Computed values

DFT-r2SCAN run on Ca5Mg4Rh4 in I4/m, (110) surface, ending in Ca over Ca and Rh finished: electron work function = 2.56 eV
derived from HSE06, and from the study of self-trapping (r2SCAN+rVV10, with the carrier's self-interaction removed), with any spin-orbit correction run on Rb4NaVWO4F8 in Cm finished: theoretical energy gap, corrected for any spin-orbit coupling, minus the depth of the self-trapped hole (STH) state measured from the VBM = 2.10 eV
DFT-r2SCAN run on V5Ge2Si in I4/mcm finished: normalized volume derivative of the magnetic moment, (V/M)(dM/dV) = 11.5, bulk modulus under hydrostatic loading = 151 GPa
DFT-HSE06 run on chalcopyrite silver aluminum telluride, uniaxial strain ε = +1.6% along [110] finished: theoretical direct gap Eg,dir = 2.029 eV [measured: unstrained AgAlTe2 (I-42d): band gap = 2.27 eV (300 K, room-temperature measurement quoted from Tell et al.)]
DFT-r2SCAN run on AlN in P63mc, Na migration by the interstitial mechanism, wurtzite, charge +1 (remark: r2SCAN's barrier changed by +0.40 eV from the smaller supercell to the larger, so it may not be converged in the cell's size) finished: ΔEm for migration in the (0 0 1) plane = 1.40 eV, upper limit of the migration energy for three-dimensional diffusion = 2.61 eV
r2SCAN+rVV10 run on Rb3Sb2Br9 in P-3m1 finished: mean Bader atomic volume of rubidium = 31.9 Å^3, mean Bader atomic volume of antimony = 19.7 Å^3, mean Bader atomic volume of bromine = 40.2 Å^3
DFT-r2SCAN run on YCo2Ga in R-3m finished: Drude plasma frequency = 4.50 eV, RMS Fermi velocity = 5.29 ×10⁵ m/s, figure of merit ρ0λ = 15.1 ×10⁻¹⁶ Ω m², smallest principal plasma frequency = 3.49 eV, maximum plasma frequency = 4.92 eV, ρ × λ (best axis) = 13.1 ×10⁻¹⁶ Ω m²
DFT-r2SCAN run on PbBi6O12 in R-3 finished: Pb-6s N(EF) per eV per Pb atom = 0.002, Pb-6p N(EF) per eV per Pb atom = 0.030, Bi-6s N(EF) per eV per Bi atom = 0.30, Bi-6p N(EF) per eV per Bi atom = 0.080, O-2p N(EF) per eV per O atom = 0.53